compound & symmetry & case & method & result & experiment \\
\hline
YCo$_3$Si$_2$ & Imma, no. 74 & - & PBE & length of lattice vector a 6.879 Å; cell length b 9.052 Å; length of lattice vector c 5.239 Å & - \\
Co2Pt & - & (110) film, about 7 Å thick ({100} on the underlying cubic axes) & PBEsol & length of lattice vector a 3.720 Å; cell length b 10.52 Å; average nearest-neighbor distance ⟨d$_{NN}$⟩ 2.399 Å; out-of-plane distance between the outermost atoms 5.657 Å & - \\
ordered Ge$_{0.5}$Si$_{2.5}$N$_4$ & F$\bar{4}$3m, no. 216 & P = 6 GPa & r²SCAN & length of lattice vector a 7.761 Å; density ρ 4.620 g/cm3; average nearest-neighbor distance ⟨d$_{NN}$⟩ 1.820 Å; minimum first-shell coordination distance d$_{min}$ of Ge 1.833 Å; first-shell Ge bond distance (max.) 1.833 Å; ΔV/V$_0$ -1.862 % & - \\
Co$_5$Ge$_3$ & Cmmm, no. 65 & - & PBEsol & length of lattice vector a 6.487 Å; cell length b 7.518 Å; length of lattice vector c 3.696 Å; density ρ 9.445 g/cm3; average nearest-neighbor distance ⟨d$_{NN}$⟩ 2.393 Å; minimum first-shell coordination distance d$_{min}$ of Co 2.308 Å & - \\
BaCuSF & P4/nmm, no. 129 & - & r²SCAN+rVV10 & length of lattice vector a 4.070 Å; length of lattice vector c 9.013 Å & a = 4.123, c = 9.033 Å \\
C$_8$H$_4$Cl$_2$N$_2$ & C2/c, no. 15 & P = 8 GPa & r²SCAN+D3(BJ) & length of lattice vector a 3.352 Å; cell length b 17.90 Å; length of lattice vector c 9.783 Å; density ρ 2.253 g/cm3; average nearest-neighbor distance ⟨d$_{NN}$⟩ 1.244 Å; minimum first-shell coordination distance d$_{min}$ of C 1.075 Å & C8H4Cl2N2 (C2/c): a = 3.828, b = 18.905, c = 10.887 Å (120 K, X-ray diffraction, on the paper's own axes) \\
NiPtAu$_2$Ag$_4$ & Pm, no. 6 & - & r²SCAN & length of lattice vector a 4.863 Å; cell length b 2.858 Å; length of lattice vector c 9.490 Å; density ρ 13.83 g/cm3; average nearest-neighbor distance ⟨d$_{NN}$⟩ 2.775 Å; β (conventional cell) 100.7 deg & - \\
W$_2$Co$_3$PtNi$_2$ & Pmm2, no. 25 & -0.75% [001] uniaxial strain & r²SCAN & length of lattice vector a 3.516 Å; cell length b 5.280 Å; length of lattice vector c 5.212 Å; density ρ 14.71 g/cm3; average nearest-neighbor distance ⟨d$_{NN}$⟩ 2.499 Å; minimum first-shell coordination distance d$_{min}$ of Co 2.466 Å & - \\
YNiSb & F$\bar{4}$3m, no. 216 & - & HSE06+D3 & length of lattice vector a 6.210 Å & a = 6.312 Å (diffraction) \\
normal spinel ZnFe$_2$O$_4$ & - & - & vdW-DF2 & length of lattice vector a 8.645 Å & a = 8.42 Å (spinel, synthetic) \\
Cs$_2$HgSe & Fm$\bar{3}$m, no. 225 & - & HSE06 & length of lattice vector a 8.713 Å; density ρ 5.476 g/cm3; average nearest-neighbor distance ⟨d$_{NN}$⟩ 3.773 Å & - \\
Be$_4$Si$_2$O$_7$(OH)$_2$ & Cmc2$_1$, no. 36 & - & revTPSS & length of lattice vector a 8.767 Å; cell length b 15.351 Å; length of lattice vector c 4.591 Å & a = 8.713, b = 15.268, c = 4.568 Å (diffraction, on the paper's own axes) \\
Au6GeBi2 & P-3 & Mg substituting for Bi, 1 in 6 & PBEsol & length of lattice vector a 5.793 Å; length of lattice vector c 6.205 Å; ⟨d⟩ from the doped site to its 18 NNs 3.452 Å; volume change per atom -0.709 % & - \\
HoB2 & P6/mmm & - & vdW-DF2 & length of lattice vector a 3.312 Å; length of lattice vector c 3.917 Å & a = 3.281, c = 3.811 Å (hexagonal) \\
ordered Hf$_{0.5}$Zr$_{0.5}$Fe$_2$ & P$\bar{3}$m1, no. 164 & - & r²SCAN & length of lattice vector a 5.010 Å; length of lattice vector c 8.154 Å; density ρ 9.238 g/cm3; average nearest-neighbor distance ⟨d$_{NN}$⟩ 2.633 Å & - \\
W4Ru2CoCu & Amm2 & -1% uniaxial strain along [001] & r²SCAN & length of lattice vector a 2.757 Å; cell length b 5.413 Å; length of lattice vector c 15.09 Å; density ρ 15.64 g/cm3; average nearest-neighbor distance ⟨d$_{NN}$⟩ 2.674 Å; minimum first-shell coordination distance d$_{min}$ of Ru 2.674 Å & - \\